Simulation summary

| compound | space group | system | method | remark | mean atomic volume [Å³/atom] | observed |
|---|---|---|---|---|---|---|
| (N₂H₅)₂(C₂N₈) | P-1 | - | r²SCAN+rVV10 | - | 8.7 | - |
| Ni₂CrO₅ | I4₁/amd | - | HSE06 | - | 11.6 | - |
| LaYPd2O5 | Pm | - | r²SCAN+D3(BJ)-ATM | - | 13.2 | - |
| FeGaPb | F-43m | - | r²SCAN | not the ground state | 20.5 | - |
| AuSnS₂ | R-3m | - | r²SCAN+rVV10 | - | 25.4 | - |
| ScBr₂I | C2/m | +1.2% biaxial strain in the (001) plane | rev-vdW-DF2 | - | 33.5 | - |
| MoCoGa | I4mm | - | r²SCAN | - | 13.1 | - |
| NaNbS6 | Cc | - | r²SCAN | - | 21.7 | - |
| U₂Ni₂In | P4/mbm | - | r²SCAN | - | 19.7 | - |
| BaNiGa | P63/mmc | - | PBEsol | - | 24.1 | - |
| LaSc₂Co₉ | R-3m | - | r²SCAN | - | 14.1 | - |
| wurtzite-stannite Cu₂ZnSnS₄ | - | - | HSE06 | - | 20.2 | Cu2ZnSnS4 (I-4): volume = 20.02 Å³/atom (293 K, diffraction) |